* LiOH·H2O [Cm]: r2SCAN+D4 volume per atom 8 A^3/atom; vs experiment: LiH3O2 (C2/m): volume 7.59 Å³/atom (diffraction)
* ZnNi2O4 [I41/amd]: DFT (PBE) volume per atom 10 A^3/atom
* LuMg3 [Fm-3m]: DFT (r2SCAN) volume per atom 24 A^3/atom
* Ag₃Pb₃AuBi [Pmm2]: PET-OMat-S (machine-learned potential) volume per atom 26 A^3/atom
* Y₂ScC₄S [Imm2]: DFT (r2SCAN) volume per atom 15 A^3/atom
* KMgH3 [Pm-3m]: DFT (PBEsol) volume per atom 12 A^3/atom; vs experiment: volume 13.04 Å³/atom (diffraction)
* SrPb₂WO₆ [P2₁/c]: DFT (PBE) volume per atom 16 A^3/atom
* rubidium triborate [P2₁2₁2₁]: r2SCAN+rVV10 volume per atom 12 A^3/atom; vs experiment: volume 12.75 Å³/atom (diffraction)
* GaAl₂P₂Sb [Cm]: DFT (PBEsol) volume per atom 23 A^3/atom
* hafnium [P6/mmm]: DFT (r2SCAN) volume per atom 22 A^3/atom; vs experiment: Hf (P63/mmc): volume 22.35 Å³/atom (diffraction)
* MgGaCl₃ [Pnma]: DFT (r2SCAN) volume per atom 24 A^3/atom
* Li₃H₂F [P3̄m1]: DFT (r2SCAN) volume per atom 8 A^3/atom
* Pb₂CdWO₆ [R3̄], no spin: hybrid DFT (HSE06) volume per atom 14 A^3/atom
* RbNaS3 [Cmc21]: r2SCAN+rVV10 volume per atom 27 A^3/atom
* Cs₂CuInCl₆ [R3̄m]: r2SCAN+rVV10 volume per atom 27 A^3/atom
* Na2PbF4 [Fd-3m]: DFT (r2SCAN) volume per atom 16 A^3/atom